Simulation summary

Within r2SCAN, NiRh<sub>4</sub>Pd (No. 123) is found to have a quadrupole coupling size (Pd) of 33.2 MHz and a highest NQR line (Pd) of 9.95 MHz.
DyFeC2 (Amm2) was studied in r2SCAN (remark: With all its spins parallel, the crystal lies 20 meV per spin above this order in r2SCAN, which is far more than in the model. So its spins don't follow the model, and none of these values can be relied on), where its mean spins with what they induce (Fe) equals 1.78 μB.
Within HSE06+BSE, wurtzite beryllium monosulfide (at a pressure of 4.5 GPa) is found to have a binding energy of the lowest direct exciton of 0.422 eV and a refractive index at 589 nm with excitons of 2.499.
Within PBE0, CuInTe2 (I-42d) is found to have an isotropic shear modulus of 21.8 GPa, an isotropic Young's modulus of 56.6 GPa, an isotropic Poisson's ratio of 0.299, an elastic constant C11 of 65.1 GPa, an elastic constant C12 of 37.9 GPa and an elastic constant C13 of 37.8 GPa. In the lab, it shows a Young's modulus of 64 GPa (chalcopyrite, ultrasound) and a Poisson's ratio of 0.313.
a Ga(010)/W5Si3-structured Mo<sub>5</sub>Si<sub>3</sub>(101) stack was studied in r2SCAN+rVV10, where its work of separation equals 2.86 J/m², its work of adhesion (at most twice the metal's surface energy) equals 2.64 J/m², its contact angle equals 0 degrees and its spacing equals 1.21 Å.
Within r2SCAN, anti-ThCr2Si2-type Gd<sub>2</sub>BiO<sub>2</sub> is found to have a states at the Fermi level of 0.13 per eV per atom.
InPS<sub>4</sub> (No. 2) was studied in r2SCAN+rVV10, where its electron mass (at 24° from the normal to the bc plane) equals 0.75 m_e, its electron mass (at 23° from [1−10]) equals 1.4 m_e and its electron mass (at 19° from [01−1]) equals 2.5 m_e.
Within r2SCAN, magnesium orthotellurate (Mg<sub>3</sub>TeO<sub>6</sub>) (No. 146) is found to have a net magnetic moment of 0.00 μB/atom.
Electron transport in AgCuTiTe<sub>3</sub> (No. 12) was studied in r2SCAN + spin-orbit coupling (remark: The undoped crystal's own electrons and holes change the coefficient by 10 μV/K or more up to 10¹⁹ per cm³ at 300 K, up to 10²⁰ at 600 K and up to 10²¹ at 900 K, and the second set's often at heavier doping and lower temperature too. Those values, of which some even have their sign reversed, hang on the gap, and on giving electrons and holes the same relaxation time. r2SCAN usually makes a gap too narrow. HSE06 gives these bands a gap of 0.46 eV), where its highest power factor over relaxation time (300 K) equals 11 ×10¹⁰ W/(m K² s), its highest power factor over relaxation time (600 K) equals 14 ×10¹⁰ W/(m K² s) and its highest power factor over relaxation time (900 K) equals 11 ×10¹⁰ W/(m K² s).
Within r2SCAN, Co<sub>3</sub>Ir<sub>2</sub> (No. 166) is found to have a states at Fermi level with spin-orbit coupling of 1.02 per eV per atom and a cohesive energy with spin-orbit coupling of 5.28 eV/atom.
Ag<sub>6</sub>TaNbS<sub>8</sub> (No. 115) was studied in r2SCAN+rVV10 and r2SCAN, where its elastic constant (C11) equals 40.3 GPa, its elastic constant (C12) equals 28.1 GPa, its elastic constant (C13) equals 10.7 GPa, its elastic constant (C33) equals 58.1 GPa, its elastic constant (C44) equals 6.1 GPa and its elastic constant (C66) equals 23.6 GPa.
Li3MoO3F3 (R3) was studied in PBEsol, where its lowest optical phonon at the zone centre (negative if imaginary) equals 153.6 cm⁻¹, its mean electronic relative permittivity equals 3.002, its long-wavelength refractive index (mean over directions) equals 1.733 and its birefringence (extraordinary less ordinary index) equals -0.138.
AlSO2Cl3 (P-1, triclinic) was studied in r2SCAN+rVV10, where its energy above hull equals 48 meV/atom, its cohesive energy equals 3.92 eV/atom and its density equals 2.15 g/cm³.
Within r2SCAN, Zr<sub>3</sub>Ni<sub>2</sub>Ga (No. 123) is found to have a resistivity times mean free path, ρλ (along c) of 20.98 10⁻¹⁶ Ω m².
Cd<sub>3</sub>Zn<sub>2</sub>Sn (No. 123) was studied in LDA (remark: doubtful), where its density of states within about 0.2 eV of the Fermi level equals 0.382 states/eV per atom.
Within r2SCAN, VW<sub>6</sub>Mo (No. 65) is found to have a unscreened plasma energy of free electrons of 6.90 eV, a least unscreened plasma energy over polarisations of 6.84 eV, a lowest plasmon of 15.73 eV, a plasmonic quality −ε1/ε2 at 633 nm of 0.01, a sunlight absorbed by an opaque piece of 38 % and a daylight through a 10 nm film of 19 %.